Calculated properties

Q: What does GGA-PBEsol give for NbTiSiGe in No. 35?
A: The lowest optical phonon frequency at Γ (imaginary shown as negative) is 35.12 cm⁻¹, the electron-phonon coupling constant λ is 0.760 and the electron mean free path at 300 K is 3.661 nm.

Q: What does GGA-PBE give for TaNbTe in P4/nmm?
A: The net spin moment is 0.00 μ_B/atom.

Task: estimate the r2SCAN+rVV10 result for InB2N2P in I-4m2 (remark: doubtful: the gap is so narrow that the bands may be inverted).
Answer: electron band mass 0.21 m₀

Task: estimate the r²SCAN result for antifluorite dipotassium telluride ([001] axis strained by +2%, remaining dimensions unchanged).
Answer: strain energy per atom 1.256 meV atom⁻¹ and stress along the uniaxial loading direction (positive for tension) 0.473 GPa

Task: estimate the r2SCAN+rVV10 result for CdBrF in No. 129.
Answer: frequency of the lowest Γ-point optical mode 56 cm⁻¹, max. Gamma-point phonon frequency (incl. LO/TO splitting) 410 cm⁻¹ and minimum principal static dielectric constant ε<sub>s</sub>,min 6.17

Task: estimate the r²SCAN result for Ge<sub>2</sub>TeSe in No. 8.
Answer: r2SCAN electronic dielectric constant 30.98

Q: What does PBEsol+DMFT at 600 K give for rhodochrosite (manganese(II) carbonate) in No. 167 (double counting: following, kelvin: 600)?
A: The smaller of the magnetic-ion shares of the valence and conduction band edge states in DMFT, taken as 0 when no gap exists or a wide band sets it is 3 % and the site-averaged persistent magnetic moment μ_Mn in DMFT is 4.9 μB.

Task: estimate the r2SCAN+rVV10 result for RbSrCl3 in R-3.
Answer: D<sub>calc</sub> 2.63 g cm⁻³, E<sub>hull</sub> (compound itself excluded from the hull) 61 meV atom⁻¹ and cohesive energy of the solid 3.97 eV/atom

Task: estimate the r2SCAN+rVV10 result for AlRbSi<sub>2</sub>Te<sub>6</sub> in No. 1.
Answer: D<sub>calc</sub> 4.54 g cm⁻³, E<sub>hull</sub> (compound itself excluded from the hull) -17 meV atom⁻¹ and cohesive energy of the solid 3.38 eV/atom

Q: What does r²SCAN give for Sr2Pd2In in C2/c?
A: The D<sub>calc</sub> is 6.50 g cm⁻³, the E<sub>hull</sub> (compound itself excluded from the hull) is -37 meV atom⁻¹, the cohesive energy of the solid is 3.55 eV/atom and the total DOS at the Fermi energy is 0.31 per eV per atom.

Q: What does GGA-PBEsol give for cubic lutetium dihydride?
A: The volume is 10.2 A^3/atom.
In the lab, LuH2 (Fm-3m) shows a volume of 10.62 Å³/atom (diffraction).

Task: estimate the PET-OMAD-S (machine-learned potential) result for KF (potassium fluoride) in No. 225 (at p = 6 GPa).
Answer: volume 16.4 A^3/atom
As measured, KF (Fm-3m) at ambient pressure has a volume of 19.11 Å³/atom (diffraction).